With r²SCAN+rVV10, we obtain for Im-3m Ir3Ge7 (100) on a P4/nmm Bi2OS2 (001) substrate a minimum atom–atom distance between film and substrate of 2.34 Å. With r²SCAN + spin-orbit coupling, we obtain for conduction electrons in ordered W0.5Mo0.5Se2 (P-6m2) (remark: The undoped crystal's own electrons and holes change the coefficient by 10 μV/K or more up to 10¹⁸ per cm³ at 900 K, and the second set's often at heavier doping and lower temperature too. Those values hang on the gap, and on giving electrons and holes the same relaxation time. r2SCAN usually makes a gap too narrow. HSE06 gives these bands a gap of 1.27 eV) a maximum PF/τ at 300 K of 23 ×10¹⁰ W/(m K² s), a maximum PF/τ at 600 K of 50 ×10¹⁰ W/(m K² s) and a maximum PF/τ at 900 K of 65 ×10¹⁰ W/(m K² s). Calculations on RuSr3O6 (R-3) (absolute temperature 300 K) with r2SCAN yield a frequency at 50% cumulative lattice thermal conductivity for 100 nm grains of 56 1/cm and a frequency at 90% cumulative lattice thermal conductivity for 100 nm grains of 153 1/cm. Calculations on Au3Ba3P2 (Cmcm) with r²SCAN+rVV10 yield an absorption cross section per particle volume (C_abs/V) for a small sphere immersed in water, 400 to 700 nm of 16 μm²/μm³ and an absorption cross section per particle volume (C_abs/V) for a small sphere immersed in water, 700 to 1350 nm of 3.7 μm²/μm³. With HSE06, we obtain for the Hf–vacancy complex (Hf_In–v_In) in bixbyite diindium trioxide (Ia-3) (remark: Hf_In–v_In(+2) can rearrange into a lower defect; the host may rearrange around Hf_In–v_In(+2); the host may rearrange around v_In(+1)) an E_b (Hf_In^• + v_In^• ⇌ (Hf_In–v_In)^••, energy cost of separating the pair) of 0.20 eV. Calculations on a 2D form of ordered MoS0.5SeTe0.5 (Cm) (2-layer slab) with r²SCAN+D3(BJ) yield a cleavage energy of 0.4 J/m^2. Calculations on Ag3HfSc4 (P4/mmm) with r2SCAN yield a reflectivity for light of wavelength 450 nm of 43 %, a reflectivity for light of wavelength 550 nm of 43 %, a reflectivity for light of wavelength 633 nm of 53 % and a reflectivity for light of wavelength 650 nm of 55 %. With r2SCAN, we obtain for Al5Mn3 (Cmmm) a 3d-projected electron count per Mn site in the occupied bands of 5.9, a centre of gravity of the occupied Mn 3d states with respect to the Fermi energy of -2.43 eV, a 3p-projected electron count per Al site in the occupied bands of 2.4 and a centre of gravity of the occupied Al 3p states with respect to the Fermi energy of -4.08 eV. With vdW-DF3-opt2, we obtain for Li2MoO6Te (P21/c) an average volume per atom of 12 A^3/atom. In experiments on it, the volume is 12.17 Å³/atom (293 K, diffraction). Calculations on Mn3Fe3Co2Ni2 (P4mm) (-2.25% biaxial strain in the (001) plane) with PBEsol (remark: doubtful) yield a DOS within ~0.2 eV of E_F of 1.380 states/eV per atom, a spin polarisation near the Fermi level of 9.93 %, a highest spin magnetic moment among all atomic sites of 2.142 μB, an elastic strain energy of 9.387 meV per atom and a mean in-plane stress σ_∥ (positive = tensile) of -7.230 GPa. With r²SCAN+rVV10, we obtain for TbCsS2 (R-3m) a density of states effective mass for electrons of 1.2 m₀, a conduction band effective density of states N_c at 300 K of 3.1e+19 cm^-3, an energy separation between the two lowest conduction bands of 2.10 eV, a hole effective mass m_h* of 0.93 m₀, a DOS effective mass m*_DOS (holes) of 1.9 m₀ and a valence band effective density of states N_v at 300 K of 6.5e+19 cm^-3. Calculations on ZnCu4Ca2Ge3 (P-4m2) with r2SCAN yield a plasma energy ħω_p of 5.34 eV, a Fermi velocity v_F (rms) of 6.97 ×10⁵ m/s, an electrical resistivity times electron MFP of 12.8 ×10⁻¹⁶ Ω m², a minimum plasma frequency of 4.84 eV, an ω_p,max of 5.57 eV and a best-axis ρλ of 11.4 ×10⁻¹⁶ Ω m².